Simulation summary

Crystal & Symmetry & System & measured & Theory & Result \\
\hline
cubic perovskite rubidium magnesium trifluoride (RbMgF3) & - & - & - & r2SCAN & constant-volume heat capacity (Cv, 50 K) 18.5 J/(mol K); constant-volume heat capacity (Cv, 100 K) 53.5 J/(mol K); constant-volume heat capacity (Cv, 200 K) 94.0 J/(mol K); constant-volume heat capacity (Cv, 298 K) 109.0 J/(mol K); constant-volume heat capacity (Cv, 600 K) 120.5 J/(mol K); constant-volume heat capacity (Cv, 1000 K) 123.0 J/(mol K) \\
CaCuZn4 & No. 51 & - & - & r2SCAN & formation energy relative to the convex hull 71 meV atom⁻¹; atomisation energy per atom 2.16 eV/atom; total DOS at the Fermi energy 0.39 per eV per atom; bare linear specific-heat coefficient γb 5.52 mJ/(mol K²); mass density 5.95 g/cm³ \\
Cd2BeSeTe2 & No. 44 & - & - & r2SCAN & lowest zone-centre optic mode frequency (negative when imaginary) 33.55 1/cm; linear CTE α_avg (300 K) 7.289 ×10⁻⁶ K⁻¹; thermodynamic Grüneisen parameter γth at 300 K 0.793; Cp (300 K) 141.60 J/(mol K); S_298.15 240.42 J/(mol K) \\
SrO (strontium monoxide) & No. 194 & - & SrO (B1, Fm-3m): heat capacity = 45.4 J/(mol K) (298 K); SrO (Fm-3m): linear thermal expansion coefficient = 13.7 10⁻⁶/K (295 K, compiled room-temperature measurements); SrO (NaCl structure, Fm-3m): Grüneisen parameter = 1.68 (thermodynamic); SrO (NaCl type, Fm-3m): linear thermal expansion coefficient = 13.5 10⁻⁶/K; SrO (rock salt, Fm-3m): linear thermal expansion coefficient = 13.72 10⁻⁶/K (293 to 593 K, X-ray diffraction) & PBEsol & lowest zone-centre optic mode frequency (negative when imaginary) 125.0 1/cm; linear CTE α_avg (300 K) 9.886 ×10⁻⁶ K⁻¹; α⊥c(300 K) 7.980 ×10⁻⁶ K⁻¹; CTE ∥ c at 300 K 13.70 ×10⁻⁶ K⁻¹; thermodynamic Grüneisen parameter γth at 300 K 1.217; Cp (300 K) 44.80 J/(mol K) \\
CaAu6In & Amm2 & - & - & r2SCAN & formation energy relative to the convex hull 70 meV atom⁻¹; atomisation energy per atom 3.47 eV/atom; total DOS at the Fermi energy 0.33 per eV per atom; bare linear specific-heat coefficient γb 6.16 mJ/(mol K²); mass density 14.38 g/cm³; energy of formation including the spin-orbit interaction -0.334 eV/atom \\
Ta2Mo3C2N3 & No. 156 & - & - & PBEsol+DMFT & electronic specific heat coefficient Cel/T 5.13 mJ/(mol K²) \\
Hf2NbS3Te3 & No. 156 & - & - & PBEsol+DMFT & electronic specific heat coefficient Cel/T 16.254 mJ/(mol K²) \\
MnAlSi & No. 129 & - & - & PBEsol+DMFT & electronic specific heat coefficient Cel/T 39.24 mJ/(mol K²) \\
RuPt4 & No. 166 & - & - & PBEsol+DMFT & electronic specific heat coefficient Cel/T 19.730 mJ/(mol K²) \\
AlB2-type chromium diboride (CrB2) & - & under biaxial strain of +2% in the (0001) plane & unstrained CrB2 (P6/mmm): Sommerfeld coefficient = 13.59 mJ/(mol K²) & PBEsol+DMFT & electronic specific heat coefficient Cel/T 11.277 mJ/(mol K²) \\
SmSF & P4/nmm & - & - & r2SCAN & vibrational entropy at 50 K 5.7 J/(mol K); vibrational entropy at 100 K 22.8 J/(mol K); vibrational entropy at 200 K 57.3 J/(mol K); vibrational entropy at 298 K 83.1 J/(mol K); vibrational entropy at 600 K 132.6 J/(mol K); vibrational entropy at 1000 K 170.4 J/(mol K) \\
CsCl-type caesium bromide (CsBr) & No. 221 & - & linear thermal expansion coefficient = 47.2 10⁻⁶/K (300 K), Grüneisen parameter = 1.9 (CsCl structure, low-temperature limit (T to 0 K)), heat capacity = 51.8 J/(mol K) (298 K), standard entropy = 27.1 cal/(mol K) (298.15 K) & r2SCAN & linear CTE α_avg (300 K) 44.96 ×10⁻⁶ K⁻¹; thermodynamic Grüneisen parameter γth at 300 K 2.070; Cp (300 K) 53.66 J/(mol K); S_298.15 113.80 J/(mol K) \\
Ni3GaB & P63/mmc & - & - & r2SCAN & formation energy relative to the convex hull 82 meV atom⁻¹; atomisation energy per atom 4.86 eV/atom; total DOS at the Fermi energy 0.49 per eV per atom; bare linear specific-heat coefficient γb 5.80 mJ/(mol K²); mass density 8.23 g/cm³ \\
Nb6Ir7Al16 & No. 225 & - & - & r2SCAN & formation energy relative to the convex hull 0.0 meV atom⁻¹; atomisation energy per atom 5.83 eV/atom; total DOS at the Fermi energy 0.40 per eV per atom; bare linear specific-heat coefficient γb 27.3 mJ/(mol K²); mass density 8.81 g/cm³; energy of formation including the spin-orbit interaction -0.798 eV/atom \\
TaNbAl2 & No. 123 & - & - & r2SCAN & formation energy relative to the convex hull 75 meV atom⁻¹; atomisation energy per atom 5.70 eV/atom; total DOS at the Fermi energy 0.41 per eV per atom; bare linear specific-heat coefficient γb 3.88 mJ/(mol K²); mass density 8.19 g/cm³; energy of formation including the spin-orbit interaction -0.310 eV/atom \\
Cu3Au3Zn2 & No. 71 & - & - & r2SCAN & formation energy relative to the convex hull 21 meV atom⁻¹; atomisation energy per atom 3.23 eV/atom; total DOS at the Fermi energy 0.23 per eV per atom; bare linear specific-heat coefficient γb 4.32 mJ/(mol K²); mass density 13.23 g/cm³; energy of formation including the spin-orbit interaction -0.130 eV/atom \\
Tb5SnTe5 & No. 8 & element: Te & - & r²SCAN+rVV10, harmonic, at constant volume & isochoric heat capacity at 298 K from r2SCAN harmonic lattice dynamics 268 J/(mol K) \\
crystalline PdSn & - & - & - & r2SCAN & excess volume relative to the pure elements -8.48 %; ΔfH -110.94 kJ/mol; E_hull (compound itself excluded from the hull) -14.68 kJ/mol; Young's modulus E 109.400 GPa; bulk modulus B 109.6 GPa; shear modulus (μ) 41.0 GPa \\
WMn2Pt & No. 123 & - & - & PBEsol+DMFT & electronic specific heat coefficient Cel/T 26.396 mJ/(mol K²) \\
Ba3CuFe2O9 & C2/m & - & - & r²SCAN+U & formation energy relative to the convex hull 99 meV atom⁻¹; total DOS at the Fermi energy 0.33 per eV per atom; bare linear specific-heat coefficient γb 11.6 mJ/(mol K²); mass density 6.42 g/cm³ \\
NbMo3B4 & No. 38 & - & - & r2SCAN & formation energy relative to the convex hull 7 meV atom⁻¹; atomisation energy per atom 6.61 eV/atom; total DOS at the Fermi energy 0.38 per eV per atom; bare linear specific-heat coefficient γb 7.20 mJ/(mol K²); mass density 8.34 g/cm³ \\
AgFe(CO3)2 & No. 148 & - & - & r²SCAN+U & vibrational entropy at 50 K 16 J/(mol K); vibrational entropy at 100 K 52 J/(mol K); vibrational entropy at 200 K 123 J/(mol K); vibrational entropy at 298 K 180 J/(mol K); vibrational entropy at 600 K 309 J/(mol K); vibrational entropy at 1000 K 421 J/(mol K) \\
SrIr2SiAs & No. 107 & - & - & r2SCAN & formation energy relative to the convex hull 53 meV atom⁻¹; atomisation energy per atom 5.53 eV/atom; total DOS at the Fermi energy 0.28 per eV per atom; bare linear specific-heat coefficient γb 3.30 mJ/(mol K²); mass density 10.33 g/cm³; energy of formation including the spin-orbit interaction -0.793 eV/atom \\
BaPdSn3 & No. 107 & - & - & r2SCAN & formation energy relative to the convex hull 0.0 meV atom⁻¹; atomisation energy per atom 3.86 eV/atom; total DOS at the Fermi energy 0.35 per eV per atom; bare linear specific-heat coefficient γb 4.15 mJ/(mol K²); mass density 7.29 g/cm³; energy of formation including the spin-orbit interaction -0.673 eV/atom \\